Compound, Space group, System, Functional, Remark, Result, expt.
tetragonal PbSn₄S₅ (100) surface, "I4, no. 79", 4.6 Å film, DFT (r2SCAN), -, surface electron affinity 4.0 eV, -
tetragonal MgZn₂F₆ (100) surface, "P4₂/mnm, no. 136", "3 F termination above MgZn₂, from the bulk band edges", hybrid DFT (HSE06), -, surface electron affinity 3.8 eV, -
calcite-type vanadium borate (101̄4) surface, "R3̄c, no. 167", "O termination above VBO, from the bulk band edges", hybrid DFT (HSE06), -, surface electron affinity 4.0 eV, -
monoclinic bismuth tungstate (001) surface, "C2/m, no. 12", "Bi termination above O, from the bulk band edges", DFT (r2SCAN), -, surface electron affinity 3.2 eV, -
WAlN2, P3m1, "(11-20) surface, 4.5 Å film", DFT-PBEsol, -, surface electron affinity 3.6 eV, -
orthorhombic BaMgO₂ (001) surface, "Pnma, no. 62", 12.0 Å film, DFT (r2SCAN), -, surface electron affinity 1.5 eV, -
monoclinic NaZn(SO₄)F (130) surface, "C2/c, no. 15", "2 O termination above OF, from the bulk band edges", DFT (r2SCAN), -, surface electron affinity 2.4 eV, -
double perovskite La₂CoFeO₆ (101̄4) surface, "R3̄, no. 148", "2 O termination above La₂CoFeO₂, from the bulk band edges", r2SCAN+U, -, surface electron affinity 4.0 eV, -
orthorhombic Gd₂TiO₅ (001) surface, -, "O termination above Gd, from the bulk band edges", hybrid DFT (HSE06), -, surface electron affinity 1.5 eV, -
Cu2ZnSiTe2S2, C2, "(100) surface, ending in half a plane of Cu over Te, from the bulk band edges", hybrid DFT (HSE06), -, surface electron affinity 3.3 eV, -
orthorhombic BaH₂TeO₂F₄ (010) surface, "Pmn2₁, no. 31", "2 O termination above 2 H, from the bulk band edges", DFT (r2SCAN), -, surface electron affinity 1.7 eV, -
rhombohedral MgCdSe₂ (101̄4) surface, "R3m, no. 160", "a half layer of MgCd termination above 2 Se, from the bulk band edges", hybrid DFT (HSE06), -, surface electron affinity 4.5 eV, -
monoclinic MgPSeS₂ (001) surface, "C2/m, no. 12", "Se termination above 2 S, from the bulk band edges", hybrid DFT (HSE06), -, surface electron affinity 3.5 eV, -
orthorhombic nickel chromate (011) surface, "Cmcm, no. 63", "4 O termination above Cr, from the bulk band edges", hybrid DFT (HSE06), -, surface electron affinity 5.5 eV, -
rhombohedral Ca₃MoO₆ (011̄2) surface, "R3̄, no. 148", "CaO₂ termination above Ca, from the bulk band edges", DFT (r2SCAN), -, surface electron affinity 1.9 eV, -
K4CdCl6, R-3c, "(01-12) surface, ending in half a plane of K over Cl, from the bulk band edges", r2SCAN+rVV10, -, surface electron affinity 0.9 eV, -
rhombohedral magnesium hafnate (101̄1) surface, "R3̄, no. 148", 4.4 Å film, r2SCAN+D3(BJ), -, surface electron affinity 1.2 eV, -
tetragonal Mg₂B₂₄C (001) surface, "P4̄n2, no. 118", "a half layer of B termination above 10 B, from the bulk band edges", hybrid DFT (HSE06), -, surface electron affinity 3.0 eV, -
Sr2ZnO3, C2/c, "(001) surface, 17.7 Å film", r2SCAN+D3(BJ)-ATM, -, surface electron affinity 1.9 eV, -
CuAlTeSe, I212121, "(101) surface, ending in Cu over Te, from the bulk band edges", hybrid DFT (HSE06), -, surface electron affinity 3.7 eV, -
tetragonal neodymium oxyhydride (111) surface, "P4/nmm, no. 129", "Nd termination above Nd₂H₄O₄, from the bulk band edges", DFT (r2SCAN), 4f levels left out, surface electron affinity 1.7 eV, -
Ga2Al5N7, C2/m, "(100) surface, 9.1 Å film", DFT (LDA), "doubtful: the cells may differ in a second way, such as a distortion that only some of them made, so their differences needn't come from the stated change", surface electron affinity 3.2 eV, -
TbNbO4, C2/c, "(110) surface, ending in TbO over O, from the bulk band edges", hybrid DFT (HSE06), 4f levels left out, surface electron affinity 1.1 eV, -
orthorhombic Ba₂TiS₄ (100) surface, "Pnma, no. 62", "Ba termination above 2 S, S, Ti and BaS, from the bulk band edges", r2SCAN+rVV10, -, surface electron affinity 3.0 eV, -
monoclinic YCuSe₂ (001) surface, "C2/m, no. 12", "Se termination above Y, from the bulk band edges", DFT (r2SCAN), -, surface electron affinity 3.2 eV, -
SnCdSe₂, -, atomically thin sheet, DFT-PBEsol, doubtful, electron affinity 4.4 eV, -
orthorhombic BaSb₂Xe₅F₂₂ (010) surface, "Fmmm, no. 69", "F termination above 4 F, from the bulk band edges", DFT (r2SCAN), -, surface electron affinity 6.3 eV, -
orthorhombic lithium hydrogen selenite (001) surface, "P2₁2₁2₁, no. 19", "O termination above H, from the bulk band edges", DFT (r2SCAN), -, surface electron affinity 1.9 eV, -
orthorhombic CaAgSb (010) surface, "Pnma, no. 62", 4.6 Å film, hybrid DFT (HSE06), -, surface electron affinity 3.1 eV, -
monoclinic vanadium pentoxide (001) surface, "C2/m, no. 12", "O termination above V, from the bulk band edges", hybrid DFT (HSE06), -, surface electron affinity 6.3 eV, V2O5 (Pmmn): surface electron affinity 6.46 eV
rhombohedral NaLi₃BaB₆O₁₂ (0001) surface, "R3̄, no. 148", "Ba termination above 3 O, from the bulk band edges", hybrid DFT (HSE06), -, surface electron affinity -1.4 eV, -
orthorhombic cuprous oxide (100) surface, "Cmcm, no. 63", 7.4 Å film, r2SCAN+D4, -, surface electron affinity 4.2 eV, "Cu2O (cuprite, Pn-3m): surface electron affinity 3.2 eV"